First-principles data

formula & space group & system & theory & remark & result & experiment \\
\hline
LiNbO$_2$ & P6$_3$/mmc, #194 & - & r²SCAN, of the electrons alone & - & RI 2.874; Δn 1.345 & - \\
rhombohedral GeSe & R3m, #160 & sheet, 2-layer & rev-vdW-DF2 & - & cleaving energy 0.75 J m⁻² & - \\
RbNaIrO$_4$ & P$\bar{1}$, #2 & transition: Néel & r²SCAN fit to orders & - & Weiss temperature θ from a fit to spin-configuration energies -843 K; magnon bandwidth from energy mapping 86 meV; spin-wave velocity v$_{sw}$ from exchange constants fitted to different magnetic orders 35.3 km/s & - \\
Rb$_3$Mn$_2$Br$_7$ & I4/mmm, #139 & - & r²SCAN+U & - & largest atomic magnetic moment 4.51 μB; saturation magnetisation μ_0M_s 0.00 T; energy of the lowest non-ferromagnetic order relative to the ferromagnetic state -27 meV per magnetic atom & - \\
ordered Sc$_{0.5}$In$_{0.5}$N & P4/mmm, #123 & 1.5 GPa & PBEsol & - & average volume per atom 11.8 Å^3/atom & - \\
GeSb4Te4 & P-3m1 & - & r²SCAN+D4 & - & ρ 6.35 g/cc; E$_{hull}$ (compound itself excluded from the hull) 25 meV atom⁻¹; DOS(E$_F$) 0.03 per eV per atom & GeSb4Te4 (trigonal): density = 6.507 g/cm³ (calculated from X-ray cell) \\
MgZn$_2$N$_2$ & P$\bar{3}$m1, #164 & temperature: 300 & self-consistent phonons (a learned potential corrected by r²SCAN, on DFT's structure as the potential relaxed it when warm) & - & static ω$_{min}$ in the supercell (SCPH, r2SCAN-corrected ML potential, T = 300 K) 41 cm-1; static frequency of the softest cell-doubling mode at 300 K (SCPH, r2SCAN-corrected potential) 41 cm-1; lowest static optical phonon frequency at Γ (SCPH, r²SCAN-corrected potential, 300 K) 141 cm-1; anharmonicity measure σ at 300 K from SCPH with an r2SCAN-corrected potential 0.27; mean atomic volume at 300 K by SCPH with an r²SCAN-corrected machine-learned force field 11.04 Å^3/atom; vibrational free energy at 300 K from SCPH with an r2SCAN-corrected potential 22.9 meV atom⁻¹ & - \\
Ba2CuH6 & Fm-3m & - & r2SCAN & the magnetic order is undecided & largest atomic magnetic moment 0.30 μB; saturation magnetisation μ_0M_s 0.00 T; absolute value of the spin polarization at E$_F$ 0.0 %; energy of the lowest non-ferromagnetic order relative to the ferromagnetic state -1 meV per magnetic atom & - \\
ordered Na$_{0.25}$Li$_{0.75}$H$_2$OCl & C2/m, #12 & - & PBE & - & Hill-averaged shear modulus G$_H$ 12.36 GPa; Young's modulus (Voigt–Reuss–Hill average) 31.57 GPa; ω$_{max}$(Γ) of the simulation cell 3395 cm-1; mixing enthalpy with respect to Cmcm LiH$_2$OCl and Cmcm NaH$_2$OCl 1.720 meV atom⁻¹; Poisson's ratio (Voigt–Reuss–Hill average) 0.277; longitudinal wave velocity of the polycrystalline aggregate 4.817 km/s & - \\
InAuPdSb & P3m1, #156 & - & PET-OMat-S (machine-learned potential) & - & average volume per atom 22.2 Å^3/atom & - \\
Sc2TiIrPt2 & P4mm & wavelength: 633, thickness: 10 & PBEsol & - & CIE 1976 colour parameter b* 5; CIE 1976 a,b chroma 8; fraction of incident solar radiation absorbed by a flat surface 41 %; daylight transmittance at a film thickness of 10 nm 38 %; width of the photon-energy interval showing hyperbolic behaviour 0.00 eV; difference in reflectivity between polarization directions at a wavelength of 633 nm 7 points & - \\
CaGaSnH & P3m1, #156 & - & PET-OMAD-S (machine-learned potential) & - & compression modulus 45 GPa & - \\
TaTiMo & P3m1, #156 & constrained to the TaWMo lattice & PBEsol & - & (ρλ)_c 6.477 10⁻¹⁶ Ω m² & - \\
WC-type RuB & - & - & r2SCAN & - & ρ 9.24 g/cc; E$_{hull}$ (compound itself excluded from the hull) -58 meV atom⁻¹; cohesive energy 6.60 eV atom⁻¹; DOS(E$_F$) 0.25 per eV per atom & - \\
PdBiPo & P2$_1$3, #198 & - & r²SCAN+rVV10 & - & formation energy per atom -0.27 eV atom⁻¹ & - \\
ordered Ta$_{0.5}$Nb$_{0.5}$C & P$\bar{6}$m2, #187 & - & vdW-DF-C09 & - & DOS near E$_F$ (about ±0.2 eV) 0.818 states/eV per atom; mean magnitude of the group velocity on the Fermi surface 3.564 10⁵ m/s & - \\
UB$_2$O$_6$ & C2, #5 & - & r²SCAN+rVV10 & - & ρ 5.25 g/cc; E$_{hull}$ (compound itself excluded from the hull) -12 meV atom⁻¹; cohesive energy 6.85 eV atom⁻¹ & UB2O6 (C2/c): density = 5.1 g/cm³ (calculated from X-ray cell, X-ray diffraction) \\
NbHSe$_2$ & P6$_3$/mmc, #194 & - & vdW-DF-cx & - & exfoliation energy per unit area 21.5 meV Å⁻² & - \\
Sb2Se2Te & R3m & sheet, 2 layers & optB88-vdW & doubtful: it includes the strain energy of another functional's geometry & cleaving energy 0.39 J m⁻² & - \\
Bi$_2$S$_3$ & Pnma, #62 & - & r²SCAN+D4 & - & average volume per atom 24.0 Å^3/atom & volume = 24.91 Å³/atom (diffraction) \\
Bi$_4$Si$_9$O$_{24}$ & P$\bar{6}$, #174 & - & r2SCAN & - & low-frequency dielectric constant 8.4 & - \\
Mo$_2$CoB$_2$ & Immm, #71 & - & r2SCAN & - & ρ 8.93 g/cc; E$_{hull}$ (compound itself excluded from the hull) -8 meV atom⁻¹; cohesive energy 6.13 eV atom⁻¹; DOS(E$_F$) 0.52 per eV per atom & - \\
ordered Sn$_{0.25}$Si$_{0.75}$ & R3m, #160 & constrained to the GeSi$_3$ lattice & GFN1-xTB (tight binding) & - & softest optical mode frequency at q = 0 (negative if unstable) 26.56 cm-1 & - \\
hcp MoH & - & - & r2SCAN & - & ρ 9.24 g/cc; cohesive energy 3.97 eV atom⁻¹; DOS(E$_F$) 0.38 per eV per atom & - \\